Simulation summary

Crystal	Space group	System	Method	Remark	Result	experiment
ordered Cd0.25Mg0.75Te	Pmm2	-	PET-OMat-S (machine-learned potential)	-	lowest optical phonon at the zone centre (negative if imaginary) 33.43 cm⁻¹	-
titanite-type CaGe2O5	C2/c	(100)-plane biaxial strain: -2.4%	rigid-ion Morse (force field)	-	volume 11.4 Å³ per atom	unstrained CaGe2O5 (P1): volume 11.28 Å³/atom (diffraction)
Ag2SiO3 (silver metasilicate)	P212121	-	r²SCAN	-	electron mass (along c) 0.43 m_e; electron mass (along a) 0.51 m_e; electron mass (along b) 0.62 m_e	-
BaNi2(AsO4)2	R-3	-	r2SCAN+U	-	shear modulus 45.3 GPa; Young's modulus 112 GPa; Poisson ratio 0.23; density 5.26 g/cm³; hydrostatic bulk modulus 56.5 GPa; universal anisotropy index 1.3	-
Ti8Co2Bi	C2/m	-	r²SCAN	-	quadrupole coupling size (Bi) 182 MHz; highest NQR line (Bi) 29.7 MHz	-
In2O3 (indium oxide)	C2/m	-	GGA-PBEsol	-	density 7.504 g/cm³; mean distance to the nearest neighbour 2.138 Å; lattice constant a 13.62 Å; lattice constant b 3.316 Å; lattice constant c 8.328 Å; β of the conventional cell 101.6 °	In2O3 (cubic, Ia-3): density 7.18 g/cm³ (298 K)
ZrW3Ge2	I4mm	-	r²SCAN	-	density 12.63 g/cm³; mean distance to the nearest neighbour 2.684 Å; lattice constant a 3.938 Å; lattice constant c 13.36 Å; mean distance from the W site to its first shell of neighbours 2.743 Å	-
Cs3ZnH5	I4/mcm	K replacing Cs, Wyckoff position 8h (0.18, 0.68, 0), chemical potentials set by the host's decomposition phases	r2SCAN with HSE06 band edges	-	formation energy with Fermi level at valence band top (charge +2) -1.58 eV; formation energy with Fermi level at valence band top (charge +1) 0.02 eV; formation energy with Fermi level at valence band top (charge 0) 0.19 eV; formation energy with Fermi level at valence band top (charge -1) 4.13 eV; formation energy with Fermi level at valence band top (charge -2) 8.34 eV	-
AlNiP	P63/mmc	on the lattice of MgNiP	GGA-PBEsol	-	magnetic moment 0.00 μB per atom	-
V6Rh5Ir	C2/m	-	r²SCAN	-	formation energy -0.45 eV per atom	-
Mn3RhPt12	P4/mmm	-	r²SCAN	-	electrons per atom (filled shells, Mn 3d) 5.5; band centre from the Fermi level (filled shells, Mn 3d) -2.88 eV; electrons per atom (filled shells, Rh 4d) 8.2; band centre from the Fermi level (filled shells, Rh 4d) -2.67 eV; electrons per atom (filled shells, Pt 5d) 9.0; band centre from the Fermi level (filled shells, Pt 5d) -3.50 eV	-
Cs2Cd3Te4	Ibam	-	DD-RSH-CAM with spin-orbit coupling	-	calculated excess of the least direct gap over the band gap by DD-RSH-CAM 0.00 eV	-
Bi2MgMnSe4Br2	C2/m	-	r2SCAN+rVV10 shifted to the HSE06 gap	-	calculated onset above band gap 0.29 eV; onset of direct absorption at 10 per μm 2.65 eV; direct absorption at 589 nm 0.028 per μm; efficiency of an ideal solar cell 0.5 μm thick by direct absorption 14.7 %	-
GdBi8Ge7SbTe19	Cm	-	r2SCAN+rVV10	the magnetic order is undecided	magnetic moment 0.19 μB per atom	-
MnTa2S6	C2/m	evaluated at temperature T = 300 K	r2SCAN+rVV10	-	lattice thermal conductivity 16 W/(m K); isotopically pure lattice thermal conductivity 16 W/(m K); lattice thermal conductivity in 100 nm grains 7.8 W/(m K); lattice thermal diffusivity 8.4 mm²/s; isochoric heat capacity 1.87 MJ/(m³ K); heat capacity weighted anharmonic linewidth percent of frequency 0.97	-
CrRuIrGa	F-43m	-	r²SCAN	-	bulk over shear modulus 1.73; longitudinal sound speed 5.90 km/s; transverse sound speed 3.37 km/s; mean sound speed 3.75 km/s; Debye temperature 469 K; minimum lattice thermal conductivity 1.2 W/(m K)	-
H2VO3	C2/c	spin-polarized, FM	r2SCAN+D3(BJ)	doubtful	lattice constant b 3.820 Å; mean distance to the nearest neighbour 1.217 Å	-
Hf2Ni3Cu4	C2/m	-	r²SCAN	-	plasma frequency 2.96 eV; rms Fermi velocity 3.56 ×10⁵ m/s; resistivity times mean free path 21.2 ×10⁻¹⁶ Ω m²; lowest plasma frequency 2.67 eV; highest plasma frequency 3.40 eV; resistivity times mean free path along best axis 16.4 ×10⁻¹⁶ Ω m²	-
C24H36F3NO2	P1	-	r2SCAN+rVV10	-	electron density of states mass 5.9 m_e; effective density of conduction states at 300 K 3.6e+20 per cm³; distance to the next conduction band 0.10 eV; hole density of states mass 17 m_e; effective density of valence states at 300 K 1.8e+21 per cm³; distance to the next valence band 0.57 eV	-
C2H12FeN10O6	P-1	-	r2SCAN+rVV10	-	plasma frequency 0.67 eV; rms Fermi velocity 1.72 ×10⁵ m/s; resistivity times mean free path 205 ×10⁻¹⁶ Ω m²; lowest plasma frequency 0.12 eV; highest plasma frequency 1.14 eV; resistivity times mean free path along best axis 72.4 ×10⁻¹⁶ Ω m²	-
Sn3(PO4)F3	R3	-	r2SCAN + spin-orbit coupling	-	valence spin splitting 2 meV; conduction spin splitting 52 meV	-
La3Al4	Immm	-	r²SCAN	-	resistivity times mean free path along worst axis 66.1 ×10⁻¹⁶ Ω m²	-
CsK2AsO4	I-42m	-1% axial strain in the [110] direction	GGA-PBEsol	-	energy relative to the unstrained cell 0.101 meV/atom; uniaxial stress, positive in tension -0.136 GPa	-
Na3Ni5O10	P-1	-	r2SCAN+U	-	energy above hull 15 meV/atom; density 4.55 g/cm³	-
MgZnO2	R3m	at 4 GPa	vdW-DF	-	volume 12.4 Å³ per atom	-
amorphous Al58Si28Ca14 oxide	-	-	r2SCAN+rVV10	a learned potential made the glass; this method failed its lab check; its conductivities tend to be low	Allen-Feldman thermal conductivity (100 K) 0.476 W/(m K); Allen-Feldman thermal conductivity (150 K) 0.704 W/(m K); Allen-Feldman thermal conductivity (200 K) 0.868 W/(m K); Allen-Feldman thermal conductivity (250 K) 0.986 W/(m K); Allen-Feldman thermal conductivity (400 K) 1.18 W/(m K); Allen-Feldman thermal conductivity (500 K) 1.25 W/(m K)	-
Ga2SiTe	I-42d	temperature: 600, bands: hse06, carriers: holes, doping: 19	perturbation theory (r2SCAN)	-	electronic permittivity, as AMSET was given it 12.2	-
InN (indium nitride)	F-43m	H interstitial defect	a hydrogen-like model (on r2SCAN's band mass)	a hydrogen-like estimate	defect's donor level, below the conduction-band bottom 0.01 eV; defect's deepest level, from the nearer band edge 0.01 eV	-
Au(001) on VC(001) (rock salt structure)	-	-	r2SCAN+rVV10	-	work of separation 1.86 J/m²; work of adhesion (at most twice the metal's surface energy) 1.86 J/m²; contact angle 71 degrees; spacing 2.27 Å	-
chalcopyrite cadmium germanium arsenide	-	Zn replacing Cd, substituted fraction x = 1/10	r²SCAN	-	lattice constant a 5.947 Å; lattice constant c 11.30 Å; mean distance from the doped site to its 4 nearest neighbours 2.498 Å; change in volume per atom -1.085 %	-
BeGeAs2(110)	I-42d	top layer As, then BeGe, from the bulk band edges	r²SCAN	-	surface ionization energy 5.18 eV	-
P63/mmc C(0001) on P63/m Ba4Ta2O9(0001)	-	-	r2SCAN+rVV10	-	shortest distance across 3.07 Å; interface dipole 0.77 eV	-